Calculations on Na3AsS3 (space group #198) with DFT (r2SCAN) yield an atomic volume of 22.2 Å3/atom. Experimentally, Na3AsS3 (P213) has a volume of 22.45 Å³/atom (diffraction). With PBE+D3(BJ), we obtain for SrGaSnH (space group #156) an atomic volume of 21.8 Å3/atom. When it is measured, the volume is 22.59 Å³/atom (diffraction).